First-principles data

Within r2SCAN0, KSmF4 (Pnma) is found to have a density of 5.10 g/cm³ and a formation energy ΔEcp relative to the most competing phases of -29 meV/atom.

rhombohedral K2ZrAs2O6 (R-3m) was studied in HSE06, where its optical dielectric constant equals 3.30, its lowest optical phonon frequency ω_opt(Γ) equals 47 cm^-1 and its wavenumber of the highest vibrational mode at the Brillouin zone center with TO–LO splitting equals 784 cm^-1.

cubic Gd3HgN (Pm-3m) was studied in r²SCAN, where its density equals 9.98 g/cm³, its E_coh equals 4.42 eV/atom and its density of states at the Fermi level equals 0.47 per eV per atom.

face-centered cubic Zr was studied in MEAM (force field), where its volume per atom equals 23.3 Å3/atom. Experimentally, Zr (Im-3m) has a volume of 23.72 Å³/atom (diffraction).

Within PBEsol, a (11-20)-oriented surface of rhombohedral CuAgBr2 (R3m) (6.1 Å thick) is found to have a surface electron affinity χ of 4.12 eV.

BeGeN2 (Pna21) was studied in r2SCAN+rVV10, where its density equals 4.98 g/cm³, its formation energy ΔEcp relative to the most competing phases equals -171 meV/atom and its E_coh equals 5.21 eV/atom.

Within r²SCAN, monoclinic BP3N6 (P21) is found to have a total magnetic moment per atom of 0.00 μ_B/atom.

Within revTPSS, cubic Mg2SiO4 (Fd-3m) is found to have a CBM effective mass of 0.37 m₀.

Within PBEsol, a (11-20)-oriented surface of trigonal GePb3C3Sn (P3m1) (7.9 Å thick) is found to have a surface energy σ of 0.83 J/m2.

TiMoC (P3m1) was studied in PBEsol, where its D(E) averaged from about 0.2 eV below to about 0.2 eV above EF equals 0.635 states/eV per atom, its mean Fermi velocity ⟨vF⟩ equals 2.079 10⁵ m/s, its direction-averaged ωp equals 2.330 eV, its ħω_p,ab equals 2.312 eV, its intraband plasma frequency ωp (E ∥ c) equals 2.365 eV and its directionally averaged resistivity–mean free path product equals 18.48 10⁻¹⁶ Ω m².

fcc Ca was studied in PBEsol, where its volume per atom equals 40.6 Å3/atom. In the lab, it shows a volume of 43.34 Å³/atom (diffraction).

tetragonal Mn2FeCl6 (P42/mnm) was studied in PBE+U, where its ΔHf equals -1.49 eV/atom.

Within r2SCAN, of the electrons alone, at long wavelengths, orthorhombic Na3BO3 (Cmc21) is found to have a refractive index n of 1.535 and a birefringence Δn of 0.068.

Within r2SCAN+U, tetragonal KAgNi2F6 (P4/mmm) is found to have a density of 4.99 g/cm³ and a formation energy ΔEcp relative to the most competing phases of 11 meV/atom.

Within r2SCAN+rVV10, tetragonal CsRh2Sb2 (I4/mmm) is found to have a computed bandgap energy of 0.00 eV.

hexagonal AgF3 (P6122) was studied in DD-r2SCANH with spin-orbit coupling, where its smallest vertical gap relative to the band gap Eg, both from DD-r2SCANH equals 0.23 eV.